compound; symmetry; method; r2SCAN+SOC band gap [eV]; expt.
C15H12CrN2O2S2; P-1; r2SCAN+SOC; 2.15; -
low-temperature lawsonite CaAl2Si2O7(OH)2·H2O; Pna2_1; r2SCAN+SOC; 6.02; -
Cs2CuVSe4; Fddd; r2SCAN+SOC; 1.19; -
Bi2AgS3Cl; P2_1/m; r2SCAN+SOC; 0.76; -
Ca5CdO6; C2/m; r2SCAN+SOC; 3.86; -
SnTiF6; C2/m; r2SCAN+SOC; 2.69; -
InCdSbSe; R3m; r2SCAN+SOC; 0.00; -
C14H14Sn; P-1; r2SCAN+SOC; 2.84; -
NaZrO5P; C2/c; r2SCAN+SOC; 4.67; -
2H-BaNiO3; P63/mmc; r2SCAN+SOC; 1.64; -
C5H4CdN2O5; P2_1/c; r2SCAN+SOC; 3.32; -
TiSc3Li3Se8; R-3m; r2SCAN+SOC; 0.66; -
GaAgSeS; Cc; r2SCAN+SOC; 1.18; GaAgSeS (alloy, I-42d): band gap = 2.33 eV (nanostructure, UV-vis absorption edge extrapolation)
PdSrO3; Pnma; r2SCAN+SOC; 0.41; -
Tl2(SeO3)3; P21/c; r2SCAN+SOC; 2.81; -
NaGa(SeO3)2; Pnma; r2SCAN+SOC; 4.07; -
CsSbF6; R-3; r2SCAN+SOC; 6.39; -
LaCs3Sb2O6; P-3m1; r2SCAN+SOC; 3.37; -
ScAuBaTe3; P2_1/m; r2SCAN+SOC; 0.22; -
Ca2SeAt2; R-3m; r2SCAN+SOC; 1.93; -
Ba3Zn3(TeO6)(PO4)2; P321; r2SCAN+SOC; 3.74; -
RhLaNaH5; P4/nmm; r2SCAN+SOC; 0.38; -
KCeVO5; C2/c; r2SCAN+SOC; 2.19; -
C8H14N2O7; P-1; r2SCAN+SOC; 4.67; -